{"formula": "Mo4Sr2Si3GeC2", "sg": "I4mm", "xc": "vdW-DF-cx", "density of states within about 0.4 eV of the Fermi level [states/eV per atom]": 0.481}
{"formula": "La2Pd3InSn4", "sg": "P-4m2", "xc": "WC", "density of states within about 0.4 eV of the Fermi level [states/eV per atom]": 0.409}
{"formula": "Sn2InAu8", "sg": "C2/m", "xc": "TM", "density of states within about 0.4 eV of the Fermi level [states/eV per atom]": 0.330}
{"formula": "Sc3Y3MgSe8", "sg": "R-3m", "xc": "HSEsol", "density of states within about 0.4 eV of the Fermi level [states/eV per atom]": 0.245}
{"formula": "Sr8Pd5Au", "sg": "I-4", "case": "Ag substituting for Pd (site 1 of 2), 10% Ag", "xc": "DFT-r2SCAN", "density of states within about 0.4 eV of the Fermi level [states/eV per atom]": 0.489}
{"formula": "RhBa6Sb2", "sg": "P31m", "case": "neutral interstitial H (H_i), 27 atoms per supercell", "xc": "DFT-r2SCAN", "density of states within about 0.4 eV of the Fermi level [states/eV per atom]": 0.757}
{"formula": "B2 RuAl", "sg": "Pm-3m", "case": "Gd substituting for Ru, 25% Gd", "xc": "HISS", "density of states within about 0.4 eV of the Fermi level [states/eV per atom]": 0.327, "spin polarisation near the Fermi level [%]": 6.82, "net spin moment of the cell [μB]": 7.347, "largest spin moment on one atom [μB]": 7.117}
{"formula": "MoWTaP3", "sg": "P-6m2", "case": "Nb dopant on a Ta site (Nb_Ta) (site 1 of 2), 1 of 6 replaced", "xc": "rev-vdW-DF2", "density of states within about 0.4 eV of the Fermi level [states/eV per atom]": 0.435}
{"formula": "W5Cr4V3", "sg": "Imm2", "xc": "DFT-r2SCAN", "density of states within about 0.4 eV of the Fermi level [states/eV per atom]": 0.547, "highest zone-centre vibration of the computed cell [cm⁻¹]": 314.7, "energy of mixing from VW3 and VCr3 in the Fm-3m structure [meV/atom]": 45.02}
{"formula": "L10 NiPt", "sg": "P4/mmm", "xc": "OFR2", "density of states within about 0.4 eV of the Fermi level [states/eV per atom]": 1.355, "spin polarisation near the Fermi level [%]": -35.50, "largest spin moment on one atom [μB]": 0.746, "experiment": "Ni0.5Pt0.5 (alloy, Fm-3m): ordered moment = 0.28 μB (for Ni, magnetic diffuse neutron scattering)"}
{"formula": "Ge3SiC", "sg": "C2/m", "case": "neutral C-on-Si antisite defect (C_Si), 30 atoms per supercell", "xc": "DFT-r2SCAN", "density of states within about 0.4 eV of the Fermi level [states/eV per atom]": 0.060}
{"formula": "MnPt12In3", "sg": "P4/mmm", "case": "neutral In vacancy (site 1 of 2), 32-atom cell", "xc": "DFT-PBEsol", "density of states within about 0.4 eV of the Fermi level [states/eV per atom]": 0.791, "spin polarisation near the Fermi level [%]": 11.27, "net spin moment of the cell [μB]": 7.762, "largest spin moment on one atom [μB]": 3.705}
{"formula": "Al8Cu4Zr", "sg": "Immm", "case": "neutral Cu-site vacancy (V_Cu), 26 atoms per supercell", "xc": "r²SCAN+SOC", "density of states within about 0.4 eV of the Fermi level [states/eV per atom]": 0.310}
{"formula": "CuAuPtFe", "sg": "I-4m2", "xc": "DFT-PBEsol", "density of states within about 0.4 eV of the Fermi level [states/eV per atom]": 0.804, "spin polarisation near the Fermi level [%]": -69.83, "largest spin moment on one atom [μB]": 3.067}
{"formula": "La2PdSi3", "sg": "Fmmm", "case": "neutral Pd vacancy, 24-atom cell", "xc": "r²SCAN+SOC", "density of states within about 0.4 eV of the Fermi level [states/eV per atom]": 0.450}
{"formula": "Sc2Ti2Ni7Pd5", "sg": "I-42m", "xc": "OFR2", "density of states within about 0.4 eV of the Fermi level [states/eV per atom]": 0.764}